1. Cu$_2$Al$_2$Se$_3$S (C2, no. 5), Mn$_{Al}$ defect: the study of a defect (r2SCAN, along one configuration coordinate) full width at half maximum of the defect emission at 300 K 0.15 eV
2. La$_2$SiBr$_2$ (R$\bar{3}$m, no. 166): rVV10 bulk elastic modulus 28 GPa
3. C$_9$H$_7$ClN$_2$ (P$\bar{1}$, no. 2): r2SCAN+rVV10 volume per atom 10.0 Å³ per atom [lab value: volume = 10.61 Å³/atom (200 K, diffraction)]
4. La2Rh3IrAs4 (P-4m2): r²SCAN La 5d projected DOS at the Fermi level (states/eV per La atom) 0.53, La 4f projected DOS at the Fermi level (states/eV per La atom) 0.11, Rh 4d projected DOS at the Fermi level (states/eV per Rh atom) 0.53, Ir 5d projected DOS at the Fermi level (states/eV per Ir atom) 0.82, As 4s projected DOS at the Fermi level (states/eV per As atom) 0.038, As 4p projected DOS at the Fermi level (states/eV per As atom) 0.31